[PET-OMAD-S (machine-learned potential)] cristobalite-like boron phosphate (BPO4), 12 GPa: lowest zone-centre optic mode frequency (negative when imaginary) = 278.1 1/cm, direction-averaged CLTE at room temperature = 6.033 ppm/K, Grüneisen parameter at room temperature = 0.761, constant-pressure heat capacity (Cp) at room temperature = 76.32 J/(mol K), entropy S at T = 298.15 K = 57.594 J/(mol K); vs lab value: BPO4 (I-4) at ambient pressure: linear thermal expansion coefficient 9.4 10⁻⁶/K (powder, 298 to 1173 K, high-temperature X-ray diffraction)
[r²SCAN] Sr3Pt7Zn2 in R-3m: formation energy relative to the convex hull = 6 meV atom⁻¹, energy of cohesion = 4.89 eV per atom, Fermi-level density of states = 0.46 per eV per atom, band value of the electronic specific heat coefficient = 13.1 mJ/(mol K²), density = 12.77 g/cm3, formation energy per atom including spin-orbit coupling = -0.847 eV per atom
[r²SCAN+rVV10] monoclinic PdCuF4 in P21/c, no. 14: C_V at 50 K = 30.0 J/(mol K), C_V at 100 K = 64.8 J/(mol K), C_V at 200 K = 106.8 J/(mol K), C_V at 298 K = 126.0 J/(mol K), C_V at 600 K = 142.8 J/(mol K), C_V at 1000 K = 147.0 J/(mol K)
[r²SCAN+rVV10] amorphous In70Ge24Zr6 oxide (remark: a learned potential made the glass): vibrational entropy S_vib at room temperature = 2.56 k_B per atom, zero-point energy (ZPE) = 65.7 meV atom⁻¹